Simulation summary

PBEsol+SOC gives PbNiRhPrSb (space group P4/nmm, #129) a magnetic moment of 0.45 μ_B/atom.
DFT-r2SCAN predicts that ScZrAl (space group P4/nmm) has a magnetic moment of 0.04 μ_B/atom.
r2SCAN+rVV10 gives spinel Cr2ZnSe4 a magnetic moment of 0.86 μ_B/atom. Measurements on Cr2ZnSe4 (Fd-3m) find a saturation moment per atom of 0.8571 μB (spinel, 2 K, magnetisation).
r2SCAN+rVV10 gives LaSrO (space group C2/m, #12) (remark: the magnetic order is undecided) a magnetic moment of 0.00 μ_B/atom.